Crystal, Space group, observed, Functional, Result
Ni₃Mn₄Sb₄, P-43m, -, GGA-PBE, mass density 7.32 g cm⁻³; E_hull (compound itself excluded from the hull) 54 meV atom⁻¹; cohesion energy 3.79 eV per atom; DOS at EF 0.35 per eV per atom
BeZnK₄O₄, I222, -, r²SCAN, V/N 15.3 Å3/atom
TlSbSe2, P21/c, -, r²SCAN, mass density 6.74 g cm⁻³; E_hull (compound itself excluded from the hull) -15 meV atom⁻¹; cohesion energy 2.81 eV per atom
CdPt₄Sc, F-43m, -, r²SCAN, net magnetization 0.00 μB/atom
PbCl2-type BaCl₂, -, static permittivity = 9.81 (298 K), r²SCAN, static εr 9.7
MgAg₂GeS₄, I-4, -, r²SCAN, formation enthalpy -0.65 eV per atom
NaICl₆, R-3, -, r2SCAN+rVV10, mass density 2.82 g cm⁻³; E_hull (compound itself excluded from the hull) 33 meV atom⁻¹; cohesion energy 2.04 eV per atom
Ir₂Os₂Ba₂B, Imm2, -, r²SCAN, V/N 20.6 Å3/atom
Yb2CCl2, P-3m1, -, r²SCAN, maximum local magnetic moment 0.64 μB; magnetisation μ0M 0.00 T; magnitude of the spin polarisation of the Fermi-level density of states 0.0 %
InO₂H, Pmn2₁, density = 6.25 g/cm³ (X-ray density), r²SCAN, mass density 6.12 g cm⁻³; E_hull (compound itself excluded from the hull) -3 meV atom⁻¹; cohesion energy 4.18 eV per atom
LaSrN₂, C2/m, -, r²SCAN, V/N 19.9 Å3/atom
InPb₂AgS₄, C2/m, -, HSE, calculated direct gap Eg^dir 1.71 eV
AuCuTe₄, P2/c, -, r²SCAN, formation enthalpy -0.08 eV per atom
K₄Rb₂O₃, C2/m, -, an optimally tuned hybrid with spin-orbit coupling, calculated bandgap 4.01 eV
SrH2, P63/mmc, -, derived from HSE06 and from r2SCAN's bands with HSE06's correction to the gap (with spin-orbit coupling), calculated Eg^SOC 2.17 eV
Sr2CuO3, Immm, "Debye temperature = 470.8 K (calorimetric, relaxation calorimetry)", GGA-PBEsol, Debye temperature derived from elastic moduli 448.6 K